Simulation summary

r²SCAN run on β-cristobalite O2Si (I-42d) finished: E_f = -3.1 eV/atom [experimental value: O2Si (alpha, P3121): formation enthalpy = -910.94 kJ/mol, or -3.1471 eV/atom (298 K)]
GGA-PBE run on magnesium oxide MgO (Fm-3m) finished: hole effective mass (harmonic mean over directions) = 0.853 m₀, Voigt–Reuss–Hill shear modulus = 118.0 GPa, VRH-averaged elastic modulus E = 280.5 GPa, c11 = 270.2 GPa, c12 = 90.03 GPa [experimental value: shear modulus = 132 GPa (periclase, 298 K, polycrystalline average), Young's modulus = 310 GPa (ceramic, typical value), C11 = 286 GPa (periclase, single crystal, 298 K), C12 = 95.1 GPa (rock salt, single crystal, 300 K, Brillouin light scattering with XRD)]
r2SCAN+U run on CrV2O5 (Cc) finished: ρ = 4.78 g cm⁻³, decomposition energy (negative if stable) = -7 meV/atom
r2SCAN+rVV10, for the best-conducting or the mean polarisation run on indium tin telluride InSnTe2 (R-3m) finished: photon energy at which the imaginary part of the interband dielectric function reaches 1 (highest-conductivity polarization or polarization average) = 0.43 eV, lowest plasmon energy (best-conducting or mean polarization) = 14.45 eV
r2SCAN+rVV10 run on sodium platinum indium oxide NaPt2InO6 (R3) finished: volume per atom = 12 Å³ per atom
r2SCAN+rVV10 run on Ba-Zn compound BaZn2 (Imma) finished: solar absorptivity of a planar surface = 38 %, LSPR quality factor −ε′/ε″ (λ = 633 nm) = 0.00, spectral reflectance at 633 nm = 52 %
rev-vdW-DF2 run on AlBr4I (C2) finished: ρ = 3.69 g cm⁻³, decomposition energy (negative if stable) = 47 meV/atom
r²SCAN run on TaIr5P (P4/mmm) finished: net magnetic moment μ = 0.0 μB/atom